Simulation summary

formula; symmetry; case; functional; result; measured
AgAlTeSe; I212121; N on Te's site, in the growth that favours it most; r2SCAN+rVV10 with HSE06 band edges; "defect formation energy of the 0 charge state for EF at the valence band edge 3.56 eV; defect formation energy of the -1 charge state for EF at the valence band edge 3.65 eV"; -
Sc4Mg5Co2; P2/m; -; r2SCAN; worst-axis resistivity scaling figure of merit ρ0 × λ 34.3 ×10⁻¹⁶ Ω m²; -
cubic trihafnium tetranitride; I-43d; native nitrogen interstitial; r2SCAN with HSE06 band edges; luminescence band width at 300 K for capture of an electron by the defect with charge 0 0.53 eV; -
Ru2Ir3; C2/c; -; r2SCAN; bulk modulus K 365 GPa; -
C13H13AgN2O2S; P-1; -; r2SCAN+rVV10; "elastic constant C44 9.3 GPa; elastic constant C55 9.8 GPa; elastic constant C66 7.9 GPa; elastic constant C14 0.2 GPa; elastic constant C15 -1.4 GPa; elastic constant C16 0.5 GPa"; -
TiCu4Zn; Pmmm; -; r2SCAN; "n(Ti 3d) per atom summed over filled states 3.1; centre of gravity of the occupied Ti 3d states with respect to the Fermi energy -1.84 eV; n(Cu 3d) per atom summed over filled states 9.7; centre of gravity of the occupied Cu 3d states with respect to the Fermi energy -3.36 eV; n(Zn 3d) per atom summed over filled states 10; centre of gravity of the occupied Zn 3d states with respect to the Fermi energy -7.71 eV"; -
Ca3Ru4Ge4; I-43m; silicon-for-germanium substitution, on 1 of 12 sublattice sites; HSE06; substitution energy E_sub -0.5 eV; -
Ta2HfW3; Cmmm; -; r2SCAN; "average DOS within approximately ±0.2 eV of the Fermi level 0.926 states/eV per atom; polarization-averaged intraband plasma energy 6.970 eV; ⟨ρλ⟩ (orientational average) 6.550 10⁻¹⁶ Ω m²"; -
fcc Al(100)/monoclinic Ag2ZnSiO4(010); -; -; r2SCAN+rVV10; "shortest film–substrate distance 1.82 Å; interface dipole Δ -0.56 eV"; -
TiW2O6F3; P3m1; wavelength: 555, thickness: 200; PBEsol; "lowest plasma energy Ep over electric-field directions 2.31 eV; principal plasma energy ratio ħω_p,mid/ħω_p,max 1; transparency bandwidth above the lowest plasmon energy 0.34 eV; reflectance R at λ = 555 nm 9 %; localized surface plasmon resonance quality factor −ε1/ε2 at 555 nm 0.00; lightness L* 37"; -
TeO2 (tellurium(IV) oxide); Pbcn; -; r2SCAN+D4; volume per atom 17 Å^3/atom; TeO2 (P41212): volume 14.70 Å³/atom (diffraction)
ZrTi3Zn4; P4/mmm; -; r2SCAN; calculated band gap 0.0 eV; -
Ni6Pd8In; Fmmm; u: 7.0, double counting: fixed, kelvin: 600; PBEsol+DMFT at 600 K with U = 7 eV and a fixed double counting; magnetic-ion character at the poorer band edge in DMFT, set to 0 if gapless or if a wide band determines the gap 0.00 %; -
CaMnCmTiO6; Pc; -; r2SCAN+U; "size of the spin moment per manganese atom with spin-orbit interaction included 3.28 μ_B; absolute local spin moment on curium including SOC 6.20 μ_B; total spin mag. moment incl. SO coupling 2.83 μB per formula unit"; -
BiRuO5; P1; (001) facet; r2SCAN+rVV10; γ_surf 0.1 J/m²; -
Pb3Hf2O10; P2_1/c; (201) facet; r2SCAN; γ_surf 1.2 J/m²; -
CdI2-type manganous iodide; -; -; r2SCAN+rVV10; "sliding energy barrier 1.08 meV/Å^2; interlayer slip barrier (harder-to-shear interface if there are two) 1.08 meV/Å^2"; -
BaAu2GaSi; P4/nmm; (100) surface, 9.1 Å film; r2SCAN; γ_surf 0.8 J/m²; -
MnGaF5; Immm; -; r2SCAN+U; "hull distance 22 meV atom⁻¹; density ρ 3.97 g cm⁻³"; MnGaF5 (α, MnCrF5 type, Cmmm): density 4.09 g/cm³ (297 K)
hexagonal Cd(10-11)/orthorhombic MgTi2O5(001); -; -; r2SCAN+rVV10; "shortest film–substrate distance 2.36 Å; interface dipole Δ 1.50 eV"; -
RbY(SeO3)Cl2; P-1; -; r2SCAN; "centre of the most intense infrared absorption band 670 1/cm; IR intensity of the most intense mode 975 km/mol; ΣI_IR 3391 km/mol; maximum polar-mode LO frequency ωLO 861 1/cm"; -
Li2TaO3; Immm; -; r2SCAN; "n(Ta 5d) per atom summed over filled states 2.8; centre of gravity of the occupied Ta 5d states with respect to the Fermi energy -5.78 eV; n(O 2p) per atom summed over filled states 5.1; centre of gravity of the occupied O 2p states with respect to the Fermi energy -6.14 eV"; -
Mg3RuPd2Ga3; P-62m; -; r2SCAN; "n(Ga 4p) per atom summed over filled states 2.5; centre of gravity of the occupied Ga 4p states with respect to the Fermi energy -3.11 eV"; -
NbIr3Si4; R3; -; MACE-MPA-0 (machine-learned potential); wavenumber of the lowest-lying optical phonon at the Brillouin zone centre (negative if imaginary) 58.73 1/cm; -